When MoZrSe3Te in P3m1 (biaxially strained by +0.5% in the (0001) plane) is calculated with r2SCAN+rVV10, the lattice parameter a is 3.534 Å, the cell length c is 13.42 Å, the density is 6.310 g/cm^3, the average nearest-neighbor distance is 2.652 Å, the shortest bond length from Te to its first coordination sphere is 2.899 Å and the distance from tellurium to the furthest atom in its first coordination sphere is 2.899 Å.

We ran r2SCAN+rVV10 on WHfSe4 in P2/m and found that its lattice parameter a is 6.128 Å, its b lattice parameter is 3.529 Å, its cell length c is 6.230 Å, its density is 8.360 g/cm^3, its average nearest-neighbor distance is 2.580 Å and its β angle of the conventional unit cell is 90.12 deg.

We ran DFT-r2SCAN on ordered Ge1.5Si0.5C in Cm (under 2.5 GPa) and found that its lattice parameter a is 11.36 Å, its b lattice parameter is 3.414 Å, its cell length c is 4.955 Å, its density is 5.159 g/cm^3, its average nearest-neighbor distance is 1.854 Å and its shortest bond length from Si to its first coordination sphere is 1.906 Å.

When NiBa3O4 in R-3c is calculated with DFT-r2SCAN, the lattice parameter a is 7.827 Å, the cell length c is 16.67 Å, the density is 6.023 g/cm^3, the average nearest-neighbor distance is 2.276 Å, the shortest bond length from Ba to its first coordination sphere is 2.733 Å and the distance from barium to the furthest atom in its first coordination sphere is 2.872 Å.

We ran DFT-HSE06 on Sn2SrSe3 in Immm and found that its lattice parameter a is 4.328 Å, its b lattice parameter is 6.101 Å, its cell length c is 13.02 Å, its density is 5.428 g/cm^3, its average nearest-neighbor distance is 3.035 Å and its shortest bond length from Se to its first coordination sphere is 3.027 Å.

When Al_Fe (site 2 of 4) in Fe8TiY3 in Cm (1 of 24 replaced) is calculated with DFT-r2SCAN (remark: doubtful), the lattice parameter a is 8.895 Å, the b lattice parameter is 5.133 Å, the cell length c is 8.907 Å, the average distance from the impurity site to the 6 nearest atoms is 2.665 Å and the per-atom volume change ΔV/V0 is 1.004 %.

Experimentally, unstrained MgSiO3 (R-3) has a = 4.729, c = 13.559 Å (diffraction). Experimentally, unstrained MgSiO3 (ilmenite structure, R-3) has a density of 3.795 g/cm³ (298 K). When akimotoite (magnesium metasilicate) in R-3 (under uniaxial strain of +0.75% in the [1-100] direction) is calculated with DFT-r2SCAN, the lattice parameter a is 4.754 Å, the cell length c is 13.55 Å, the density is 3.790 g/cm^3, the average nearest-neighbor distance is 1.811 Å, the shortest bond length from Mg to its first coordination sphere is 1.992 Å and the distance from magnesium to the furthest atom in its first coordination sphere is 2.183 Å.

When Hf2N2O in I4/mmm is calculated with DFT-HSE06, the lattice parameter a is 3.971 Å, the cell length c is 10.82 Å, the density is 7.800 g/cm^3, the average nearest-neighbor distance is 2.013 Å and the average bond length from Hf to its 5 closest atoms is 2.091 Å.

We ran DFT-r2SCAN on Mn_Cr in α-chromium (1 of 32 replaced) (remark: doubtful: the cells may be in different spin or electronic states, so their differences needn't come from the stated change) and found that its lattice parameter a is 2.961 Å, its average distance from the impurity site to the 8 nearest atoms is 2.572 Å and its per-atom volume change ΔV/V0 is 14.64 %.

We ran DFT-PBEsol on Mn4Al4Si3Ge in I4mm (spins ferromagnetic) and found that its lattice parameter a is 5.394 Å, its cell length c is 11.47 Å, its density is 4.823 g/cm^3 and its average nearest-neighbor distance is 2.445 Å.

We ran DFT-r2SCAN on NbVO5 in P4/nmm and found that its lattice parameter a is 6.772 Å, its cell length c is 4.088 Å, its density is 3.965 g/cm^3, its average nearest-neighbor distance is 1.727 Å, its shortest bond length from V to its first coordination sphere is 1.709 Å and its distance from vanadium to the furthest atom in its first coordination sphere is 1.709 Å.

When GaCuBe2S4 in I-42m is calculated with DFT-PBEsol, the lattice parameter a is 5.046 Å, the cell length c is 10.14 Å, the density is 3.593 g/cm^3, the average nearest-neighbor distance is 2.157 Å and the average bond length from Be to its 4 closest atoms is 2.123 Å.

When SnPd5Te2 in I4/mmm (biaxially strained by -1% in the (001) plane) is calculated with r2SCAN+D3(BJ), the lattice parameter a is 3.972 Å, the cell length c is 19.68 Å, the density is 9.689 g/cm^3, the average nearest-neighbor distance is 2.683 Å, the shortest bond length from Sn to its first coordination sphere is 2.809 Å and the distance from tin to the furthest atom in its first coordination sphere is 2.819 Å.

We ran DFT-r2SCAN on Ni2Pt3Ir5 in Cm (Cm site ordering, fraction of unlike pairs = 52%) and found that its lattice parameter a is 21.89 Å, its b lattice parameter is 2.718 Å, its cell length c is 4.710 Å, its density is 19.77 g/cm^3, its average nearest-neighbor distance is 2.623 Å and its β angle of the conventional unit cell is 93.97 deg.

We ran DFT-r2SCAN on Pd5Zr3 in P4/mmm and found that its lattice parameter a is 3.462 Å, its cell length c is 11.72 Å, its density is 9.525 g/cm^3, its average nearest-neighbor distance is 2.796 Å and its separation of the closest pair of atoms is 2.758 Å.

Measurements on CsPbBr3 (Pm-3m) find a = 5.874 Å (perovskite, high-temperature form). Measurements on CsPbBr3 (orthorhombic, Pnma) find a density of 4.87 g/cm³ (300 K). We ran DFT-r2SCAN on cubic CsPbBr3 in Pm-3m and found that its lattice parameter a is 5.944 Å, its density is 4.586 g/cm^3, its average nearest-neighbor distance is 3.218 Å, its shortest bond length from Cs to its first coordination sphere is 4.203 Å and its distance from cesium to the furthest atom in its first coordination sphere is 4.203 Å.

We ran DFT-PBEsol on Fe2PdMn6 in C2/m (+0.8% biaxial strain in the (001) plane) (remark: not the ground state; doubtful) and found that its lattice parameter a is 7.977 Å, its b lattice parameter is 3.519 Å, its cell length c is 7.539 Å, its density is 9.123 g/cm^3, its average nearest-neighbor distance is 2.407 Å and its shortest bond length from Mn to its first coordination sphere is 2.370 Å.

We ran DFT-r2SCAN on Sb_Bi in BiSc4Se2 in P2_1/m (1 of 4 replaced) and found that its lattice parameter a is 3.924 Å, its b lattice parameter is 12.83 Å, its cell length c is 6.601 Å, its average distance from the impurity site to the 6 nearest atoms is 2.969 Å and its per-atom volume change ΔV/V0 is -0.299 %.

When Li(H2SeO3)(HSeO3) in Pc is calculated with DFT-r2SCAN, the lattice parameter a is 5.457 Å, the b lattice parameter is 7.931 Å, the cell length c is 7.125 Å and the β is 122.78 deg.

We ran DFT-HSE06 on Sn2Pb3MgTe6 in C2/m (under 4 GPa) and found that its lattice parameter a is 19.17 Å, its b lattice parameter is 4.387 Å, its cell length c is 8.806 Å, its density is 7.616 g/cm^3, its average nearest-neighbor distance is 3.041 Å and its shortest bond length from Mg to its first coordination sphere is 2.936 Å.

We ran DFT-r2SCAN on Ir substituting for Ru in RuAgF6 in P-31c (1 in 6) and found that its lattice parameter a is 5.170 Å, its cell length c is 10.12 Å, its average distance from the impurity site to the 6 nearest atoms is 1.903 Å and its per-atom volume change ΔV/V0 is -0.406 %.

We ran DFT-r2SCAN on Al3CuNiCo in P3m1 (biaxially strained by +0.8% in the (11-20) plane) and found that its lattice parameter a is 4.080 Å, its cell length c is 5.058 Å, its density is 6.007 g/cm^3, its average nearest-neighbor distance is 2.466 Å, its shortest bond length from Co to its first coordination sphere is 2.482 Å and its distance from cobalt to the furthest atom in its first coordination sphere is 2.885 Å.

Measurements on SiSe2 (Ibam) find a = 6.003 Å (quoted from Pearson's Handbook, on the paper's own axes). We ran vdW-DF2 on orthorhombic SiSe2 in Ibam and found that its lattice parameter a is 6.066 Å, its b lattice parameter is 10.181 Å and its cell length c is 6.088 Å.

In experiments on CoCeGeH (P4/nmm), a = 4.04, c = 7.735 Å (diffraction). We ran DFT-r2SCAN on CoCeGeH in P4/nmm and found that its lattice parameter a is 3.970 Å, its cell length c is 7.426 Å, its density is 7.739 g/cm^3, its average nearest-neighbor distance is 2.364 Å, its shortest bond length from Co to its first coordination sphere is 2.348 Å and its distance from cobalt to the furthest atom in its first coordination sphere is 2.348 Å.